Simulation summary

Formula  Symmetry  lab value  Method  Volume [Å³/atom]
PtPdSc  P6_3/mmc  -  DFT-r2SCAN  16.3
InPd2Th2  P4/mbm  -  DFT-r2SCAN  24.0
AgSbS  Pnma  -  DFT-PBEsol  26.1
MoTa2Hf  Immm  -  DFT-r2SCAN  18.3
GaZn2NaTe4  I-42m  -  DFT-HSE06  31.5
Li3Rh2NpSe6  C2/m  -  DFT-r2SCAN  19.7
C10H28Co2N2O18  P-1  -  r²SCAN+U+rVV10  7.9
Rb2SeCl4IBr  I4mm  -  PET-MAD-S 1.6 (machine-learned potential)  32.0
C5H11NNiO7S  P21  volume 9.33 Å³/atom (293 K, diffraction)  r²SCAN+rVV10  8.9
Ni4Cu3BiO12  Im-3  -  r²SCAN+U  9.5
SbB3As4  P-4m2  -  DFT-r2SCAN  17.3
NiPtIrSi3  R3m  -  PET-OMat-S (machine-learned potential)  15.2
Sn3BN5  P2/m  -  DFT-r2SCAN  11.5
Cr2Y2CSi2  C2/m  -  DFT-r2SCAN  15.9
Ni5Y2B4  C2/m  -  DFT-r2SCAN  11.8
CuV5  Cmmm  -  DFT-r2SCAN  13.0